Computed values

Calculations on Rb2GeOSeS (space group #12) with r2SCAN+rVV10 shifted to the HSE06 gap yield an energy at which direct absorption first reaches 1 per micrometre of 3.83 eV, a calculated absorption onset relative to the band gap of 0.21 eV, an energy at which direct absorption first reaches 10 per micrometre of 4.86 eV, a direct optical absorption coefficient α at λ = 589 nm of 0.00 per μm and an ideal solar conversion efficiency of a 0.5 micron thick PV cell without phonon-assisted absorption of 0.3 %.
Calculations on ordered Ba0.5Sr0.5Pt (space group #38) with r²SCAN yield a mean Bader atomic volume of barium of 26.6 Å^3, a mean Bader atomic volume of strontium of 20.0 Å^3 and a mean Bader atomic volume of platinum of 32.7 Å^3.
Calculations on YPt4B (space group P6/mmm) with r²SCAN yield an elastic constant C11 of 314 GPa, an elastic constant C12 of 144 GPa, an elastic constant C13 of 140 GPa, an elastic constant C33 of 351 GPa and an elastic constant C44 of 48.4 GPa.
With r2SCAN+rVV10, we obtain for Fr(NH3)2NH2 (space group C2221) an energy above hull (E_hull) of 19 meV per atom, a density ρ of 3.48 g/cm³ and a SOC-corrected formation energy of -0.374 eV per atom.
With r²SCAN, we obtain for Ba7Ir(BO3)6 (space group #148) an average vibrational frequency of the barium atoms of 100 1/cm, an average vibrational frequency of the iridium atoms of 183 1/cm, an average vibrational frequency of the boron atoms of 874 1/cm and an average vibrational frequency of the oxygen atoms of 454 1/cm.
With r²SCAN, we obtain for Ti8Rh7Al15 (space group #44) a Ti 3d partial density of states at the Fermi level per eV per Ti atom of 1.13, a Rh 4d partial density of states at the Fermi level per eV per Rh atom of 0.33 and an Al 3p partial density of states at the Fermi level per eV per Al atom of 0.22.
With GGA-PBEsol, we obtain for the Ti8Ta6Al(10-11) surface (space group #148) (t_film = 11.8 Å) a surface formation energy of 2.5 J/m^2.
With HSE, we obtain for hexagonal gallium sesquisulfide (space group #169) (+2% (11-20) biaxial strain, out-of-plane dimension fixed) a calculated VBM–CBM gap of 2.8 eV. As measured, unstrained Ga2S3 (monoclinic, Cc) has a band gap of 3.05 eV (single crystal, 300 K, thermoreflectance).
With r²SCAN, we obtain for BaRhSn (space group #129) a minimum rhodium–tin bond distance d_min of 2.67 Å and a minimum barium–rhodium bond distance d_min of 3.46 Å.
Calculations on ordered W0.5Mo0.5Rh (space group #123) with HSE yield a lowest optical phonon frequency at Γ (imaginary shown as negative) of 128.4 1/cm.
Calculations on CaFe3Ti4O12 (space group #204) with r2SCAN+U yield a highest pure quadrupole resonance frequency of titanium of 0.419 MHz, a principal component of the electric field gradient at the oxygen site of -1.30 ×10²¹ V/m², an electric field gradient asymmetry η at the oxygen nucleus of 0.21, a magnitude of e²qQ/h at the O site of 0.806 MHz and a highest pure quadrupole resonance frequency of oxygen of 0.240 MHz.
Calculations on CB electrons in Ba3Se2S (space group #164) with r2SCAN + SOC yield a peak thermoelectric power factor per relaxation time at 300 K of 10 ×10¹⁰ W/(m K² s), a peak thermoelectric power factor per relaxation time at 600 K of 29 ×10¹⁰ W/(m K² s) and a peak thermoelectric power factor per relaxation time at 900 K of 52 ×10¹⁰ W/(m K² s).
With r²SCAN, we obtain for Ag2Au7 (space group #162) an elastic constant C11 of 181 GPa, an elastic constant C12 of 130 GPa, an elastic constant C13 of 119 GPa, an elastic constant C33 of 186 GPa, an elastic constant C44 of 20.6 GPa and an elastic constant C15 of 9.5 GPa.
Calculations on LaBS3 (space group #33) (at a temperature of 600 K) with r²SCAN yield a 50% quantile of the κL-weighted phonon frequency distribution of 41 1/cm and a 90% quantile of the κL-weighted phonon frequency distribution of 102 1/cm.
With HSE, we obtain for Mn3CrSe6 (space group #148) a calculated VBM–CBM gap of 0.0 eV.
With r²SCAN, we obtain for La6Cu8P8O3 (space group #21) a plasma frequency of 1.77 eV, a r.m.s. Fermi speed of 3.80 ×10⁵ m/s, a λ × ρ0 of 68.2 ×10⁻¹⁶ Ω m², an ωp,min of 0.64 eV, a maximum plasma energy ħω_p of 2.12 eV and a ρλ product along the best axis of 48.3 ×10⁻¹⁶ Ω m².